Computed values

Within r2SCAN, the (01-12) surface plane of Sc4Ru3Al (No. 166) (terminated by a half-occupied layer of RuAl over 2 Sc) is found to have a work function Φ of 3.60 eV. Within r2SCAN, Na6WP4 (No. 186) is found to have an electron effective mass for density of states calculations of 6.4 m_0, a 300 K effective density of conduction-band states N_C of 4.1e+20 per cm³, an energy difference between the first and second conduction bands of 0.00 eV, a hole effective mass of 2.4 m_0, an effective hole mass for density of states calculations of 6.8 m_0 and a N_V (300 K) of 4.5e+20 per cm³. Within PBEsol, ordered Sr0.5Ca0.5Au (No. 38) is found to have a lowest zone-centre optic mode frequency (negative when imaginary) of 58.71 cm⁻¹, an electron-phonon interaction constant lambda of 0.285 and an electronic MFP λ_e (T = 300 K) of 11.10 nm. Within HSE06, Ga on Al's site next to Zn on Al's site in wurtzite AlN (P63mc) is found to have a total magnetization for charge state q = +1 of 2 μB, a total magnetization for charge state q = 0 of 1 μB and a total magnetization for charge state q = -1 of 0 μB. Within HSE06, Ba2SeSI2 (No. 5) is found to have a volume per atom of 38.9 Å3/atom. Silicon-site silver in beta-silicon nitride (No. 176) was studied in HSE06, where its (3-/2-) charge transition level above the VBM equals 3.26 eV and its (3-/2-) charge transition level below the CBM equals 2.51 eV. Ca2LaIn3 (No. 65) was studied in r2SCAN, where its worst-axis ρ_0λ equals 26.7 ×10⁻¹⁶ Ω m². Within r²SCAN+U, SrNp2F11 (No. 72) is found to have an avg. Bader charge (Sr) of 1.77 e, an avg. Bader charge (Np) of 2.99 e and an avg. Bader charge (F) of -0.71 e. SiGe(110) contacted by AuCu3 was studied in r2SCAN, where its interface energy per unit area equals 0.83 J m-2. Within r²SCAN+U, CoGe2F6 (No. 15) is found to have a spin splitting between the valence band edges of 0.02 eV and a width of the fully spin-polarized energy window above the CBM of 0.73 eV. Within r²SCAN+rVV10 with HSE06 band edges, tellurium-site fluorine in SiAsTe3 (No. 148) (at the allowed chemical potentials that minimize its formation energy) (remark: further charges may be stable) is found to have a defect formation energy at the valence band maximum (q = +1) of 0.79 eV, a defect formation energy at the valence band maximum (q = 0) of 1.59 eV, a defect formation energy at the valence band maximum (q = -1) of 1.79 eV and a defect formation energy at the valence band maximum (q = -3) of 3.08 eV. Within r2SCAN, La2ScAl (No. 11) is found to have a La 5d PDOS per atom integrated over occupied states of 2.5, an occupied La 5d band centre relative to E_F of -1.29 eV, a La 4f PDOS per atom integrated over occupied states of 0.1, an occupied La 4f band centre relative to E_F of -0.78 eV, a Sc 3d PDOS per atom integrated over occupied states of 1.6 and an occupied Sc 3d band centre relative to E_F of -0.91 eV. Within rVV10, C11H15AgCl2N2O2 (No. 1) (remark: doubtful: the cell isn't fully relaxed) is found to have an electron band mass of 5.34 m_0. Within MEAM (force field), L10 CoPt (No. 123) (-1.2% [110] uniaxial strain) is found to have a volume per atom of 13.5 Å3/atom. Experimentally, unstrained CoPt (P4/mmm) has a volume of 13.34 Å³/atom (diffraction). Ti11Se4 (No. 12) was studied in r2SCAN, where its d ln μ/d ln V of the magnetic moment μ equals 5.60 and its bulk modulus equals 123 GPa. LiSr2Pt4Ge3 (No. 115) was studied in r2SCAN, where its avg. Bader charge (Li) equals 0.85 e, its avg. Bader charge (Sr) equals 1.43 e, its avg. Bader charge (Pt) equals -1.11 e and its avg. Bader charge (Ge) equals 0.24 e.